formula, space group, theory, remark, formation enthalpy [eV/atom], measured
hexagonal Mo-Pt compound MoPt3, #194, DFT (PBE), -, -0.2, -
rhombohedral NaInSe2 (sodium indium selenide), #166, r²SCAN+rVV10, -, -1.0, -
CoTe, P63/mmc, DFT (PBE), -, 0.0, "formation enthalpy -37.6 kJ/mol (NiAs type, 298 K)"
trigonal Li-Cu-Zn-Ga compound LiCu2Zn2Ga, #164, r2SCAN meta-GGA, -, -0.2, -
hexagonal ZrWC2 (zirconium tungsten carbide), #187, DFT (PBEsol), -, -0.5, -
monoclinic LiGdO2 (lithium gadolinium oxide), #14, r2SCAN meta-GGA, -, -3.1, -
monoclinic Fe2InSe2 (iron indium selenide), #12, r2SCAN meta-GGA, -, -0.3, -
GeSi5P4, C2/m, r2SCAN meta-GGA, -, -0.1, -
rhombohedral C2NbSi, #160, LAK, doubtful: it includes the strain energy of another functional's geometry, 0.1, -
monoclinic Na3Ru2O6 (sodium ruthenium oxide), #8, r2SCAN meta-GGA, -, -1.4, -
tetragonal Zr-Co-Ga-Al compound ZrCoGaAl4, #107, r2SCAN meta-GGA, -, -0.4, -
monoclinic Po2Ru, #12, r²SCAN+rVV10, -, 0.0, -
orthorhombic Sr-Ca-Pd compound SrCaPd, #62, DFT (PBE), -, -0.5, -
tetragonal NaAlSi (sodium aluminum silicide), #129, r2SCAN meta-GGA, -, -0.1, -
orthorhombic Sr2SnSe4 (strontium tin selenide), #40, r²SCAN+rVV10, -, -1.5, -
wurtzite ZnS, P63mc, MACE-MPA-0 (machine-learned potential), -, -0.8, ZnS (F-43m): formation enthalpy -206.1 kJ/mol
TiF3, C2/c, r²SCAN+U, -, -3.7, TiF3 (R-3c): formation enthalpy -343.1 kcal/mol (298 K)
orthorhombic Sc-In-Sn compound ScIn2Sn2, #65, DFT (PBE), -, -0.2, -
SnZnO2, P3m1, MACE-MPA-0 (machine-learned potential), doubtful: it relaxed to a cell whose proportions differ from the given one's by over 8%, -1.3, -
tetragonal NaRhGe (sodium rhodium germanide), #139, r2SCAN meta-GGA, -, -0.3, -
Hf2NSn MAX phase, #194, DFT (PBE), -, -1.0, -
tetragonal MnSn2O6 (manganese tin oxide), #136, r²SCAN+U, -, -1.9, -
NbN, Pm-3m, r2SCAN meta-GGA, -, -0.7, NbN (phase not stated): formation enthalpy -237.42 kJ/mol (298 K)
hexagonal Mg-Co-Ni compound Mg2Co3Ni, #194, r2SCAN meta-GGA, -, 0.0, -
orthorhombic LaC8 (lanthanum carbide), #69, r2SCAN meta-GGA, -, -0.1, -
rhombohedral O3SbY, #148, r²SCAN+U, -, -2.7, -
MnCrGeO6, P42nm, r²SCAN+U, -, -1.9, -
monoclinic Na4Ti3OsO12 (sodium titanium osmium oxide), #7, DFT (PBEsol), -, -2.2, -
tetragonal VTiNbN3 (vanadium titanium niobium nitride), #107, vdW-DF-cx, doubtful: it includes the strain energy of another functional's geometry, -1.7, -
PmErIn2, Fm-3m, r2SCAN meta-GGA, -, -0.6, -
K4Ag6Se5, Amm2, DFT (PBE), -, -0.6, -
tetragonal HfTaPb5Te (hafnium tantalum lead telluride), #129, r²SCAN+rVV10, -, -0.1, -